Simulation summary

We ran r²SCAN+rVV10 on cadmium tin diphosphide chalcopyrite and found that its average Cd vibrational frequency ωav is 99 cm⁻¹, its average Sn vibrational frequency ωav is 136 cm⁻¹ and its average P vibrational frequency ωav is 286 cm⁻¹.
We ran PBEsol on Nb2CuCS2 (space group P3m1, no. 156) ((11-20)-plane biaxial strain: -0.5%) and found that its lowest zone-centre optic mode frequency (negative when imaginary) is 99.95 cm⁻¹.
We ran r²SCAN + SOC on YRhO3 (space group Cmcm, no. 63) and found that its spin-orbit-induced spin splitting in the valence band is 0.00 meV, its valence-band spin-splitting coefficient α is 0.00 eV Å, its conduction-band spin splitting is 0.00 meV and its coefficient α of the linear-in-k spin splitting in the conduction band is 0.00 eV Å.
We ran r²SCAN+rVV10 on copper indium selenide (CuInSe2) (space group I-42m, no. 121) and found that its V/N is 26 Å3/atom. Experiment gives CuInSe2 (I-42d) a volume of 24.30 Å³/atom (293 K, diffraction).
When the (10-10) Ti3MoAl2 surface (space group P-3m1, no. 164) (3.9-Å-thick slab) is calculated with PBEsol+DMFT, the largest persistent d-electron local moment in the paramagnet is 0.365 μ_B, the largest equal-time local magnetic moment of any d shell is 1.758 μ_B and the quasiparticle mass enhancement factor m*/mb is 1.252.
We ran r²SCAN with hybrid band edges on the tungsten disulfide monolayer–a-Zr0.8Ta0.2O2.1 interface (remark: a learned potential made the glass; this method failed its lab check) and found that its ΔEc (barrier for electrons) is 1.223 eV and its ΔEv (barrier for holes) is 2.236 eV.
When Cs2CaPaSe4 (space group P2/m, no. 10) is calculated with r²SCAN+rVV10 shifted to the HSE06 gap, the computed energy difference ΔE (absorption onset minus band gap) is 0.32 eV, the direct optical absorption onset E_onset at 10 μm⁻¹ is 4.34 eV, the direct-transition absorption coefficient α(589 nm) is 0.065 per μm and the maximum theoretical PV efficiency for a 0.5-micrometer-thick absorber (direct absorption only) is 9.4 %.
When BaAuAl (space group P4/nmm, no. 129) is calculated with r2SCAN, the avg. Bader vol. (Ba) is 32.8 Å^3, the avg. Bader vol. (Au) is 40.8 Å^3 and the avg. Bader vol. (Al) is 10.5 Å^3.
When Sr5Ca4 (space group I4/mmm, no. 139) is calculated with r2SCAN, the avg. Bader vol. (Sr) is 40.7 Å^3 and the avg. Bader vol. (Ca) is 61.7 Å^3.
When RhSn2 (space group I4/mcm, no. 140) (300 K) is calculated with r2SCAN, the phonon frequency below which 50% of the heat is carried for a grain size of 100 nm is 67 cm⁻¹ and the phonon frequency below which 90% of the heat is carried for a grain size of 100 nm is 135 cm⁻¹.
When the (010) Cd3Hg2S4Te surface (space group Imm2, no. 44) (8.5-Å-thick slab) is calculated with r2SCAN, the E_vac − E_VBM is 5.2 eV.
We ran r2SCAN on Y2Ni4As3P (space group P-4m2) and found that its modulus of rigidity (G) is 53.3 GPa, its E-modulus is 142 GPa, its Poisson's ratio σ is 0.33, its D_calc is 7.17 g/cm3, its bulk modulus is 137 GPa and its universal anisotropy index A^U is 0.12.
When magnesium titanium trioxide (MgTiO3) (space group Pnma, no. 62) (at the lattice parameters of MgSiO3) is calculated with r2SCAN, the lowest zone-centre optic mode frequency (negative when imaginary) is -113.5 cm⁻¹.
We ran r2SCAN on HfNiZn2 (space group Cmcm, no. 63) and found that its maximum ρλ over the transport axes is 64.0 ×10⁻¹⁶ Ω m².
We ran r²SCAN+rVV10 on C21H16N2 (space group P-1, no. 2) and found that its hole mass along the b-axis is 2.2 m₀ and its hole effective mass at 16° from the normal to the ab plane is 34 m₀.
We ran r²SCAN+rVV10 shifted to the HSE06 gap on K3Tl2AgCl6 (space group C2/m, no. 12) and found that its direct optical absorption onset E_onset at 1 μm⁻¹ is 4.80 eV, its computed energy difference ΔE (absorption onset minus band gap) is 0.13 eV, its direct optical absorption onset E_onset at 10 μm⁻¹ is 5.28 eV, its direct-transition absorption coefficient α(589 nm) is 0.00 per μm and its maximum theoretical PV efficiency for a 0.5-micrometer-thick absorber (direct absorption only) is 0.0 %.
When CuHf2P3 (space group P-4m2, no. 115) is calculated with HSE06, the density of states within about 0.2 eV of the Fermi energy is 0.212 states/eV per atom, the G_VRH is 44.72 GPa, the Young's modulus E in the Hill approximation is 120.9 GPa, the second-order elastic constant C11 is 226.4 GPa, the second-order elastic constant C12 is 103.7 GPa and the second-order elastic constant C13 is 84.86 GPa.
We ran r²SCAN shifted to the HSE06 gap on AgIrF7 (space group Pnma, no. 62) and found that its computed energy difference ΔE (absorption onset minus band gap) is 0.01 eV, its direct optical absorption onset E_onset at 10 μm⁻¹ is 1.63 eV and its maximum theoretical PV efficiency for a 0.5-micrometer-thick absorber (direct absorption only) is 30.7 %.
When Ag3CoAl4 (space group P4/mmm) is calculated with r2SCAN, the lowest zone-centre optic mode frequency (negative when imaginary) is 51.65 cm⁻¹.
We ran r2SCAN on La2MgRu2 (space group C2/c) and found that its Mg quadrupolar coupling constant CQ (absolute value) is 10.1 MHz, its maximum magnesium nuclear quadrupole resonance (NQR) frequency is 2.73 MHz, its electric field gradient (EFG) Vzz at ruthenium nuclei is -12.3 ×10²¹ V/m², its EFG asymmetry parameter η at the Ru site is 0.80, its Ru quadrupolar coupling constant CQ (absolute value) is 136 MHz and its maximum ruthenium nuclear quadrupole resonance (NQR) frequency is 37.3 MHz.
We ran r2SCAN on Ti2PtAs2 (space group P63/mmc, no. 194) and found that its σ_abs/V for a small spherical nanoparticle in water at λ = 400–700 nm is 16 μm²/μm³ and its σ_abs/V for a small spherical nanoparticle in water at λ = 700–1350 nm is 5.6 μm²/μm³.
We ran r2SCAN on Ba4PdO6 (space group R-3c, no. 167) and found that its V/N is 17 Å3/atom.
We ran r²SCAN + SOC on holes in the valence band of barium yttrium oxide (BaY2O4) (space group Pnma, no. 62) and found that its Seebeck coefficient α for a doping density of 1e+18/cm³ at 300 K is 668 μV/K, its Seebeck coefficient α for a doping density of 1e+19/cm³ at 300 K is 470 μV/K, its Seebeck coefficient α for a doping density of 1e+20/cm³ at 300 K is 279 μV/K and its Seebeck coefficient α for a doping density of 1e+21/cm³ at 300 K is 119 μV/K.
When Sr2ScPt7P3 (space group I-4m2, no. 119) is calculated with r2SCAN, the single-crystal elastic constant C11 is 224 GPa, the single-crystal elastic constant C12 is 109 GPa, the single-crystal elastic constant C13 is 118 GPa, the single-crystal elastic constant C33 is 242 GPa, the single-crystal elastic constant C44 is 77.1 GPa and the single-crystal elastic constant C66 is 43.6 GPa.